| composition | unit-cell volume, experimental |
|---|---|
| ZrFe6Ge6 (P6/mmm, Z = 1, diffraction) | 176.7 Å³, or 13.59 Å³ per atom |
| K2SO4 (Pnma, 28 atoms per cell, 296 K, diffraction) | 434.6 Å³, or 15.52 Å³ per atom |